DFT results

DFT-r2SCAN run on monoclinic CuRh2Zn6 (C2/m, monoclinic) finished: volume = 13.4 Å³ per atom
HSE06+D3(BJ) run on hexagonal CeCl2H (P6_3/mmc, hexagonal) finished: volume = 21.0 Å³ per atom
optB86b-vdW run on Ti3Nb3W2O16 (C2) finished: volume = 11.2 Å³ per atom
DFT-r2SCAN run on orthorhombic In2N3Y (Cmc2_1, orthorhombic) finished: volume = 16.4 Å³ per atom
DFT (LDA) run on rock salt indium monotelluride, -1.2% (111) biaxial strain finished: volume = 27.8 Å³ per atom; vs experimental value: unstrained InTe (Fm-3m): volume 29.22 Å³/atom (diffraction)
DFT-PBEsol run on monoclinic Mo5Sc (C2/m, monoclinic), +1.5% (001) biaxial strain finished: volume = 16.1 Å³ per atom
DFT-r2SCAN run on hexagonal AlB4Nb (P6/mmm, hexagonal) finished: volume = 8.9 Å³ per atom
DFT-r2SCAN run on triclinic InLiMgMo3O12 (P-1, triclinic) finished: volume = 14.8 Å³ per atom
DFT-r2SCAN run on La4CrOSe6 (Pmn21) finished: volume = 24.6 Å³ per atom
PET-OMat-S (machine-learned potential) run on monoclinic Hf7Mn2 (C2/m, monoclinic) finished: volume = 19.5 Å³ per atom
DFT-r2SCAN run on rhombohedral Bi9Lu6PbTe24 (R3m, rhombohedral) finished: volume = 35.6 Å³ per atom
DFT-r2SCAN run on Na2MoO4 (Fddd) finished: volume = 14.9 Å³ per atom; vs experimental value: Na2MoO4 (Fd-3m): volume 13.50 Å³/atom (298 K, diffraction)
MS0 run on monoclinic Pb3Se4Sn (C2/m, monoclinic), at 2 GPa finished: volume = 27.6 Å³ per atom
DFT-r2SCAN run on triclinic C28Nb7OZr21 (P1, triclinic), without spin polarization finished: volume = 12.5 Å³ per atom
r2SCAN+U run on rhombohedral As2Co2O8Sr (R-3, rhombohedral) finished: volume = 12.2 Å³ per atom; vs experimental value: As2Co2O8Sr (P-1): volume 12.70 Å³/atom (diffraction)
DFT-PBEsol run on tetragonal Al5CoNbTi (P4/mmm, tetragonal) finished: volume = 14.8 Å³ per atom